Computed values

| Compound | Symmetry | System | lab value | Functional | Remark | Result |
|---|---|---|---|---|---|---|
| La₂CoPd | Amm2, #38 | - | - | r2SCAN meta-GGA | - | net magnetization 0.0 μB per atom |
| rutile TiO2 | P42/mnm | - | electronic permittivity = 7.37 (rutile, weighted mean over directions), refractive index = 2.903 (rutile, at 589 nm, higher of two principal indices) | DFT (PBE) | - | one-third of the trace of the high-frequency dielectric tensor 7.924; orientationally averaged refractive index in the long-wavelength limit 2.815 |
| ordered Ge₀.₇₅Si₀.₂₅ | P-4m2, #115 | neutral vacancy on the germanium sublattice (V_Ge) (next to 4 Ge), cell size N_atoms = 32 | - | DFT (PBEsol) | - | calculated occupied-unoccupied gap 0.000 eV |
| Zr5RuSb2 | I4/mcm | - | - | r2SCAN+rVV10 | - | net magnetization 0.0 μB per atom |
| InAuAgSn | P3m1, #156 | in the unit cell of InAuPdSn | - | DFT (PBEsol) | - | ρ_0λ within the basal plane 10.22 10⁻¹⁶ Ω m²; out-of-plane (c-axis) ρλ product 14.41 10⁻¹⁶ Ω m² |
| LiFeP | P4/nmm, #129 | (100) facet, 5.5-Å-thick slab | - | DFT (PBEsol) | doubtful | electron work function 4.3 eV |
| Mn₂Rh₄AlSi | I4₁/amd, #141 | - | - | r2SCAN meta-GGA | - | mass per unit volume 8.98 g/cm^3; decomposition energy ΔE_d (compound minus competing phases) -29 meV per atom; crystal binding energy relative to isolated atoms 5.39 eV/atom; DOS at E_F 0.14 per eV per atom |
| InAlO₃ | P6₃/mmc, #194 | - | - | r2SCAN+rVV10 | - | mass per unit volume 5.84 g/cm^3; crystal binding energy relative to isolated atoms 5.60 eV/atom |
| rubidium uranate | I4/mmm, #139 | - | - | r2SCAN+rVV10 | - | mass per unit volume 6.02 g/cm^3; decomposition energy ΔE_d (compound minus competing phases) -91 meV per atom; crystal binding energy relative to isolated atoms 5.60 eV/atom |
| LiCaFeAs2 | P21/c | - | - | DFT (PBEsol) | - | maximum magnetic moment on an individual atom 2.48 Bohr magnetons; μ_0M_s 0.00 T; magnitude of the spin polarization at the Fermi level 0.0 %; FM stabilisation energy against the most favourable competing order -277 meV per magnetic atom |
| NiAs-type BaO | P63/mmc | - | BaO (Fm-3m): band gap = 3.95 eV | HSE06 hybrid DFT | - | calculated band-gap energy 3.8 eV |
| LiAlSi₂O₆ | C222, #21 | - | LiAlSi2O6 (spodumene, C2/c): density = 3.15 g/cm³ | r2SCAN meta-GGA | - | mass per unit volume 2.38 g/cm^3; decomposition energy ΔE_d (compound minus competing phases) 9 meV per atom; crystal binding energy relative to isolated atoms 6.18 eV/atom |